ε-HfH2 (space group I4/mmm) by r²SCAN -> states at Fermi level with spin-orbit coupling 0.14 per eV per atom, cohesive energy with spin-orbit coupling 4.10 eV/atom
La$_4$BiS$_7$ (space group P-4m2) by DFT-LDA -> volume 22.6 Å³ per atom
AgZrSnS4 (space group Imma) by r²SCAN -> states at the Fermi level per eV per atom of its element (Ag 4d) 0.035, states at the Fermi level per eV per atom of its element (Zr 4d) 0.74, states at the Fermi level per eV per atom of its element (Sn 5s) 0.56, states at the Fermi level per eV per atom of its element (Sn 5p) 0.030, states at the Fermi level per eV per atom of its element (S 3p) 0.19
Bi$_4$CoFe$_3$O$_{12}$ (space group P1) by r²SCAN+U -> mean Bader basin volume (Bi) 19.1 Å³, mean Bader basin volume (Co) 8.9 Å³, mean Bader basin volume (Fe) 8.5 Å³, mean Bader basin volume (O) 13.2 Å³
MnFe(PO$_4$)$_2$ (space group P2$_1$/m) by r²SCAN+U and HSE06 -> static permittivity 9.8
FePO$_4$ (space group P6$_3$mc) by HSE -> theoretical least direct gap 4.25 eV
cubic Mg$_2$Ge, at 600 K by r²SCAN -> median free path (heat carriers) 6.5 nm, median speed (heat carriers) 2.8 km/s, median lifetime (heat carriers) 2.4 ps
montebrasite (LiAl(PO$_4$)(OH)) by PBE0 -> lattice constant a 5.035 Å, lattice constant b 5.194 Å, lattice constant c 7.050 Å, cell angle α 106.55 degrees, cell angle β 109.28 degrees, cell angle γ 97.89 degrees [experiment: a = 5.18, b = 7.15, c = 5.04 Å (triclinic montebrasite, structure determination from earlier work, on the paper's own axes)]
CaAu$_5$In (space group I-4m2) by r²SCAN -> unscreened plasma energy of free electrons 4.91 eV, least unscreened plasma energy over polarisations 4.62 eV, plasmonic quality −ε1/ε2 at 633 nm 0.51, sunlight absorbed by an opaque piece 31 %, daylight through a 10 nm film 28 %, width of hyperbolic range 0.00 eV
CoPt$_4$Ni$_4$ (space group I4/mmm) by EAM (force field) -> volume 12.4 Å³ per atom
CsBaSrO$_6$I (space group R3) by GGA-PBEsol -> volume 18.5 Å³ per atom
Ni$_2$PdBi$_4$ (space group C2/m) by r²SCAN -> electrons per atom (filled shells, Ni 3d) 8.9, band centre from the Fermi level (filled shells, Ni 3d) -1.83 eV, electrons per atom (filled shells, Pd 4d) 9.3, band centre from the Fermi level (filled shells, Pd 4d) -3.29 eV, electrons per atom (filled shells, Bi 6s) 1.8, band centre from the Fermi level (filled shells, Bi 6s) -11.05 eV